Simulation summary

Sr2Pb (Pnma, no. 62) / DFT (PBEsol) / volumetric mass density: 5.628 g/cm^3 / mean nearest-neighbor separation: 3.376 Å / cell parameter a: 8.231 Å / length of lattice vector b: 5.434 Å / cell parameter along the c axis: 10.09 Å / ⟨d⟩ from the Pb site to its 9 NNs: 3.553 Å [measured: a = 8.445, b = 5.391, c = 10.139 Å (diffraction, on the paper's own axes)]
CoCl2, 2D form, double layer, interlayer rotation 180°, Cl over a subsurface Cl site / rev-vdW-DF2 / maximum local spin moment: 2.483 Bohr magnetons / interlayer binding energy Eb of the two sheets: 0.230 J m-2
LiSbS2 (C2/c, no. 15) / hybrid DFT (HSE06) / formation energy: -0.72 eV/atom
Zn3BeSe4 (P-43m, no. 215) / hybrid DFT (HSE06) / calculated minimum direct band gap: 3.05 eV
BaPoO3 (Pm-3m, no. 221) / r²SCAN+rVV10 / volumetric mass density: 7.69 g/cm^3 / ΔE vs. competing phases: 24 meV atom⁻¹ / cohesive energy per atom: 4.65 eV/atom / total density of states (TDOS) at EF: 0.00 per eV per atom
zinc-blende AlP (F-43m), -1.6% biaxial strain in the (110) plane / DFT (PBEsol) (remark: without LO-TO splitting) / maximum zone-center phonon frequency (no LO-TO splitting): 448 cm⁻¹ [measured: unstrained AlP (sphalerite, F-43m): zone-centre TO phonon = 439 cm⁻¹ (298 K)]
Zn3CoScO6 (R3m, no. 160) / r²SCAN+U / V/N: 11.4 Å^3/atom
Ag3Mn2Sb3O12 (R3, no. 146) / r²SCAN+U (remark: the magnetic order is undecided) / maximum atomic magnetic moment μ_max: 4.32 Bohr magnetons / magnetisation μ0M: 0.09 T / min(E_non-FM) − EFM: -4 meV per magnetic atom
RbMnO2 (P2_1/m, no. 11) / r²SCAN+U+rVV10 / formation energy: -1.88 eV/atom
chalcopyrite Ga2PAs (I-42d, no. 122) / hybrid DFT (HSE06) / calculated minimum vertical band gap: 2.132 eV [measured: GaP0.5As0.5 (alloy, F-43m): smallest direct gap = 2.04 eV (polycrystal, 1e+17 carriers per cm³, 300 K, electroreflectance)]
GaN, biaxially strained by -3% in the (0001) plane / DFT (PBE) / E_strain: 30.31 meV atom⁻¹ / ⟨σ∥⟩ (tension positive): -13.49 GPa
Sr4SeS3 (Pm-3m, no. 221) / r²SCANh / calculated band-gap energy: 3.34 eV
CsCl-type ScPt, (111)-oriented surface / DFT (r2SCAN) / work function: 3.55 eV
HI3O8 (P21/c) / r²SCAN+D4 / formation energy: -0.38 eV/atom [measured: formation enthalpy = -385.8 kJ/mol (298 K)]
MoSTe, sheet, two layers, parallel, Te over Mo / PBE+D3(BJ) / interlayer binding energy Eb of the two sheets: 0.551 J m-2
Hf5Co4Te2 (I4/mmm, no. 139) / r²SCAN+rVV10 (remark: the magnetic order is undecided) / maximum atomic magnetic moment μ_max: 1.56 Bohr magnetons / magnetisation μ0M: 0.26 T / absolute DOS spin polarization at EF: 36 % / min(E_non-FM) − EFM: 2 meV per magnetic atom
LuBiO4 (P4/nbm, no. 125) / hybrid DFT (HSE06) / calculated minimum direct band gap: 2.18 eV
Co3Ni2Rh (P-62m, no. 189), j: 0.2, double counting: fixed, kelvin: 600 / PBEsol+DMFT at 600 K with J = 0.2 eV and a fixed double counting / proportion of states on the magnetic ions at the poorer edge of the DMFT band gap, defined as 0 if the gap is absent or set by a broad band: 0.0 %
monoclinic Rb2KLuF6 / DFT (r2SCAN) / volumetric mass density: 4.29 g/cm^3 / ΔE vs. competing phases: -5 meV atom⁻¹ / cohesive energy per atom: 4.76 eV/atom
MgHfN2 (R-3m, no. 166) / DFT (r2SCAN) / volumetric mass density: 8.57 g/cm^3 / ΔE vs. competing phases: 14 meV atom⁻¹
BiSbTeS2 (R-3m) / r²SCAN, of the electrons alone, at long wavelengths / birefringence δ: 1.244 / RI: 4.109
VOF (P4_12_12, no. 92) / r²SCAN+U / volumetric mass density: 4.33 g/cm^3 / ΔE vs. competing phases: 6 meV atom⁻¹ [measured: VOF (rutile, P42/mnm): density = 4.46 g/cm³ (directly observed density)]
NiAs-type RhTe / DFT (PBE) (remark: doubtful) / mean Fermi velocity ⟨vF⟩: 4.381 10⁵ m/s
GaAl (P-3m1, no. 164) / DFT (r2SCAN) / volumetric mass density: 4.75 g/cm^3 / total density of states (TDOS) at EF: 0.342 per eV per atom